{"compound": "strontium yttrium silver sulfide (Sr2YAgS4)", "space_group": "P2/m", "method": "r²SCAN", "elastic constant (C11) [GPa]": 108, "elastic constant (C12) [GPa]": 37.9, "elastic constant (C13) [GPa]": 43.4, "elastic constant (C22) [GPa]": 109, "elastic constant (C23) [GPa]": 41.5, "elastic constant (C33) [GPa]": 92.7}
{"compound": "zirconium gold germanide (ZrAuGe2)", "space_group": "I4/mmm", "method": "r²SCAN", "calculated band gap with spin-orbit coupling [eV]": 0.00}
{"compound": "ordered SrMg0.5Zn0.5", "space_group": "Fm-3m", "method": "PBEsol", "volume [Å³/atom]": 31.5}
{"compound": "ordered Hg0.25Zn0.75S", "space_group": "Cm", "system": "1 GPa", "method": "r2SCAN+D3(BJ)-ATM", "calculated band gap [eV]": 1.69}
{"compound": "Ca-Pt-Ga-Sn compound Ca2Pt2Ga3Sn", "space_group": "Cm", "method": "r²SCAN", "field gradient Vzz (Sn) [×10²¹ V/m²]": 10.5, "field gradient's asymmetry (Sn)": 0.00}
{"compound": "RbBa2Ni2F9", "space_group": "R3m", "method": "r2SCAN+U", "electrons per atom (filled shells, F 2p)": 5.8, "band centre from the valence band top (filled shells, F 2p) [eV]": -2.36}
{"compound": "Ho-Pt compound Ho2Pt", "space_group": "Pnma", "method": "r²SCAN", "elastic constant (C11) [GPa]": 107, "elastic constant (C12) [GPa]": 56.3, "elastic constant (C13) [GPa]": 57.8, "elastic constant (C22) [GPa]": 122, "elastic constant (C23) [GPa]": 63.9, "elastic constant (C33) [GPa]": 122}
{"compound": "W7MoTe16", "space_group": "Pm", "method": "HSE06", "energy of formation [eV/atom]": -0.18}
{"compound": "RuSbTe", "space_group": "Pmn21", "method": "r²SCAN", "interband ε2 (0.5 eV)": 3.5, "interband ε2 (0.75 eV)": 3.7, "interband ε2 (1 eV)": 6.8, "interband ε2 (1.25 eV)": 8.2, "interband ε2 (1.5 eV)": 9.7, "interband ε2 (2 eV)": 11}
{"compound": "CaF2N2", "space_group": "C2/m", "method": "r2SCAN+rVV10", "remark": "has imaginary modes", "most imaginary phonon frequency [cm-1]": -27, "highest phonon frequency [cm-1]": 2408}
{"compound": "Li3SmBi2", "space_group": "P-3m1", "system": "(10-10) surface, 4.1 Å film", "method": "PBEsol+SOC", "density of states within about 0.2 eV of the Fermi level [states/eV per atom]": 1.961, "largest spin moment on one atom [μB]": 5.463, "largest orbital moment on one atom, in size [μB]": 1.899}
{"compound": "Pd-In-Sn compound PdIn6Sn2", "space_group": "Amm2", "system": "Mössbauer hyperfine parameters of 119Sn", "method": "r²SCAN", "isomer shift against CaSnO3 or SnO2 (Sn) [mm/s]": 2.50, "quadrupole splitting (Sn) [mm/s]": 0.45, "field gradient Vzz (Sn) [×10²¹ V/m²]": -5.03, "field gradient's asymmetry (Sn)": 0.70}
{"compound": "uranium ruthenium hydride (URuH5)", "space_group": "Immm", "method": "r²SCAN", "mean interband ε2 from 800 to 2500 nm": 5.8}
{"compound": "Tm2PdPtSb2", "space_group": "P-4m2", "method": "PBEsol", "calculated band gap [eV]": 0.00}
{"compound": "Sc-Ni-Os compound Sc2NiOs3", "space_group": "R-3m", "method": "r²SCAN", "bulk modulus [GPa]": 225}
{"compound": "alpha-FSY", "space_group": "P4/nmm", "method": "r2SCAN shifted to the HSE06 gap", "refractive index at 589 nm (across c)": 2.49, "refractive index at 589 nm (along c)": 2.25}
{"compound": "β-Ga2O3", "system": "Ti(i) migration, q=+2", "method": "CCSD(T) embedded in RPA+", "remark": "In r2SCAN a form with the displaced host atom further from the guest, or the host further rearranged, lies up to 0.2 eV below the lowest compact form; In r2SCAN, at the highest saddle, a mostly filled level lies 0.21 eV above the host's conduction edge, so with that method's gap the defect may not hold this charge there; The program warned of excitonic_instability at the lowest form or on the highest hop, so an electronic state may not be the lowest; At the highest saddle the closed shell isn't the lowest electronic state; HSE06's gap at that k-point is only 0.41 eV in one structure, and the RPA is unsure at small gaps; HSE06's own value at that k-point differs by 0.38 eV from that with the cell's usual sampling, so the defect's levels disperse or its state differs; The program warned of excitonic_instability and gap_may_close; this method missed its lab check", "migration barrier (along [0 0 1]) [eV]": 1.49}
{"compound": "barium chromium oxide (Ba5Cr3O13)", "space_group": "P21", "method": "r2SCAN+U", "elastic constant (C44) [GPa]": 21.6, "elastic constant (C55) [GPa]": 25.0, "elastic constant (C66) [GPa]": 21.9, "elastic constant (C15) [GPa]": -0.9, "elastic constant (C25) [GPa]": 0.2, "elastic constant (C35) [GPa]": -0.5}
{"compound": "β′-TaRu(101)/rock-salt potassium fluoride (100), coincidence cell 2", "method": "r2SCAN+rVV10 with HSE06 band edges", "remark": "this method failed a lab check: a barrier's change between two metals on one substrate", "electron barrier [eV]": 1.34, "hole barrier [eV]": 7.06}
{"compound": "ordered Ba0.5Sr0.5Te", "space_group": "R-3m", "system": "uniaxially strained by +3% along [11-20]", "method": "LDA", "calculated band gap [eV]": 1.49}
{"compound": "CrTaO4", "space_group": "Pbcn", "method": "r²SCAN", "density [g/cm³]": 7.79, "energy above competing phases [meV/atom]": -24, "cohesive energy [eV/atom]": 6.64}
{"compound": "AgSSeY", "space_group": "P21", "method": "HSE06+SOC", "undoped carriers of each sign (900 K) [per cm³]": 2.3e+14}
{"compound": "Sc4As3Se", "space_group": "Pm-3m", "method": "r2SCAN+rVV10", "energy of formation [eV/atom]": -1.71}
{"compound": "magnesium hafnium nitride (MgHfN2)", "space_group": "I41/amd", "system": "Al substitutional on Mg (Al(Mg))", "method": "HSE06", "transition level above valence band (+1/0) [eV]": 1.78, "transition level below conduction band (+1/0) [eV]": 0.00}
{"compound": "W-Zn-Ag compound WZn2Ag", "space_group": "P4/mmm", "method": "HSE06", "calculated band gap [eV]": 0.00}
{"compound": "crystalline HfMoC2 electrode on a-HfO2, with 7 interfacial O atoms per nm²", "method": "r²SCAN", "remark": "a learned potential made the glass; this method failed its lab check", "effective work function [eV]": 4.035}
{"compound": "L12 Ni3Sn", "system": "biaxial ε∥ = -1%, (001) plane", "method": "SevenNet-l3i5 (machine-learned potential)", "volume [Å³/atom]": 12.8, "experimental value": "unstrained Ni3Sn (Pm-3m): volume 13.03 Å³/atom (diffraction)"}
{"compound": "Zr5Ge3 on 4H-SiC(000-1)", "method": "r²SCAN", "interface energy [J/m²]": 1.80}
{"compound": "orthorhombic ScAlN2(110) [wurtzite (10-10)]/orthorhombic beryllium silicon nitride (010)", "method": "r2SCAN+rVV10 with HSE06 band edges", "valence offset (film less substrate) [eV]": 1.27, "conduction offset (film less substrate) [eV]": -1.02}
{"compound": "V-Ru-Pd compound V6RuPd", "space_group": "Pm-3", "method": "r²SCAN", "energy of formation [eV/atom]": -0.23}
{"compound": "AgAsLaO", "space_group": "P4/nmm", "method": "r²SCAN", "wavelength (dip in reflectance) [nm]": 730, "reflectance (dip in reflectance) [%]": 9}
{"compound": "Ag3F3O3W", "space_group": "R3", "system": "p-type carriers", "method": "r2SCAN+SOC", "Seebeck coefficient at 600 K (doping 1e+18 per cm³) [μV/K]": 785, "Seebeck coefficient at 600 K (doping 1e+19 per cm³) [μV/K]": 586, "Seebeck coefficient at 600 K (doping 1e+20 per cm³) [μV/K]": 388, "Seebeck coefficient at 600 K (doping 1e+21 per cm³) [μV/K]": 191}